DFT results

Q: What does r2SCAN+SOC give for SrIrIn4 in Pmma (remark: The undoped crystal's own electrons and holes change the coefficient by 10 μV/K or more up to 10²¹ per cm³ at 300 K, up to 10²¹ at 600 K and up to 10²¹ at 900 K, and the second set's often at heavier doping and lower temperature too. Those values hang on the overlap, and on giving electrons and holes the same relaxation time. HSE06 gives these bands no gap)?
A: The undoped electrical conductivity over relaxation time along the a axis at room temperature is 130 ×10¹⁸ per Ω m s, the undoped electrical conductivity over relaxation time along the a axis at 600 K is 130 ×10¹⁸ per Ω m s, the undoped electrical conductivity over relaxation time along the a axis at 900 K is 140 ×10¹⁸ per Ω m s, the undoped electrical conductivity over relaxation time along the b axis at room temperature is 320 ×10¹⁸ per Ω m s, the undoped electrical conductivity over relaxation time along the b axis at 600 K is 320 ×10¹⁸ per Ω m s and the undoped electrical conductivity over relaxation time along the b axis at 900 K is 320 ×10¹⁸ per Ω m s.

Q: What does DFT (r2SCAN) give for RbNaSeO3 in P-3m1?
A: The ΔE_hull is 2 meV per atom, the crystal binding energy relative to isolated atoms is 3.72 eV/atom and the mass per unit volume is 3.90 g/cm3.

Q: What does r2SCAN+rVV10 give for C7H7NO in P21/c?
A: The E(VB) − E(VB−1) is 0.00 eV.

Q: What does DFT (r2SCAN) give for La2Ni3Sn5 in Ibam?
A: The ωp is 2.88 eV, the rms band velocity at the Fermi level is 4.49 ×10⁵ m/s, the bulk resistivity × electron mean free path is 28.7 ×10⁻¹⁶ Ω m², the minimum unscreened plasma frequency is 2.29 eV, the max. plasma freq. is 3.35 eV and the figure of merit ρλ along the optimal transport axis is 21.6 ×10⁻¹⁶ Ω m².

Q: What does r2SCAN+rVV10 give for hexagonal Sc3In in P63/mmc?
A: The V/N is 23 Å3/atom.
In the lab, it shows a volume of 23.13 Å³/atom (diffraction).

Q: What does r2SCAN+U give for Li4MnTaO6 in C2?
A: The mean Bader atomic volume of lithium is 3.0 Å3, the mean Bader atomic volume of manganese is 7.6 Å3, the mean Bader atomic volume of tantalum is 8.8 Å3 and the mean Bader atomic volume of oxygen is 13.7 Å3.

Q: What does DFT-PBEsol give for the (112) surface of Pd2CoIn in I4/mmm?
A: The specific surface energy is 1.5 J m-2.

Task: estimate the MACE-MPA-0 (machine-learned potential) result for MgCdSSe in R3m (-0.75% uniaxial strain along [0001]).
Answer: V/N 27 Å3/atom

Q: What does DFT (r2SCAN) give for CsNbF6 in R-3?
A: The effective mass of holes in the a–b plane is 27 m_e.

Task: estimate the r2SCAN+rVV10 result for the (013) surface of Pd7PtIn2Al2 in Pm.
Answer: specific surface energy 1.7 J m-2

Task: estimate the DFT (r2SCAN) result for Hf15SiO32 in P1.
Answer: n(Hf 5d) per atom summed over filled states 1.7, band center ε_5d − E_VBM of occupied Hf states -3.40 eV, n(Si 3p) per atom summed over filled states 0.9, band center ε_3p − E_VBM of occupied Si states -4.41 eV, n(O 2p) per atom summed over filled states 4.9 and band center ε_2p − E_VBM of occupied O states -2.42 eV

Q: What does r2SCAN+rVV10 give for hexagonal Pd2Si (10-10)/half-Heusler YNiSb (110)?
A: The shortest nearest-neighbor distance across the interface is 2.29 Å and the interfacial dipole energy is 1.08 eV.

Q: What does DFT (r2SCAN) give for Nd3WO6(BO3) in P63 (remark: 4f levels left out)?
A: The band gap pressure coefficient is 3.7 meV/GPa, the calculated slope of Eg versus the natural logarithm of volume is -0.49 eV and the modulus of hydrostatic compression is 133 GPa.

Task: estimate the DFT (r2SCAN) result for Ca3Pb2Si3O11 in P3.
Answer: calculated VBM–CBM gap 3.2 eV

Q: What does DFT (r2SCAN) give for BaCaRu2Ge2 in P4mm?
A: The imaginary part of the dielectric constant due to interband transitions at 3 eV is 9.3 and the imaginary part of the dielectric constant due to interband transitions at 5 eV is 7.9.

Task: estimate the DFT (r2SCAN) result for DyAgSn in P63mc.
Answer: frequency-pressure slope of the highest phonon mode 4.1 cm-1/GPa, Gruneisen parameter of the highest phonon mode 1.90, minimum of −∂ln ωi/∂ln V over modes with ωi ≥ 50 cm-1 1.4 and bulk modulus B 78 GPa

Task: estimate the DFT-PBEsol result for Mg5ZrPd3Zn3 in Imm2.
Answer: formation energy -0.4 eV/atom

Task: estimate the DFT (r2SCAN) result for Au5Al in Cmmm.
Answer: density of states at the Fermi level with spin-orbit coupling 0.29 per eV per atom

Q: What does r2SCAN+U give for HfTi3O8 in P2/c?
A: The B0 is 216 GPa.

Q: What does DFT (r2SCAN) give for TiTaB in Cmcm?
A: The shortest B–B bond length is 1.86 Å, the nearest-neighbour Ta–B distance is 2.40 Å and the nearest-neighbour Ti–B distance is 2.55 Å.

Q: What does r2SCAN+rVV10 give for I-42d ZnSnSb2(100) on F-43m GaSb(100), fit 2 (remark: not checked against measurements)?
A: The valence band step from GaSb to ZnSnSb2 is 0.11 eV and the conduction band step from GaSb to ZnSnSb2 is -0.13 eV.

Task: estimate the DFT (r2SCAN) result for Ta3Nb3Pd2 in C2/m.
Answer: mean net atomic charge of Ta from Bader analysis 0.33 e, mean net atomic charge of Nb from Bader analysis 0.47 e and mean net atomic charge of Pd from Bader analysis -1.20 e

Task: estimate the r2SCAN+rVV10 result for C20H26MnN4O12S2 in P-1.
Answer: electric field gradient Vzz at Mn 1.88 ×10²¹ V/m², Mn-site field-gradient asymmetry parameter 0.38, magnitude of the Mn quadrupole coupling constant 15.0 MHz, highest pure quadrupole resonance frequency of manganese 4.38 MHz, electric field gradient Vzz at S 0.84 ×10²¹ V/m² and S-site field-gradient asymmetry parameter 0.30

Q: What does DFT (r2SCAN) give for a ScGa2 contact to ZnO (10-10)?
A: The interfacial energy γ is -0.72 J m-2.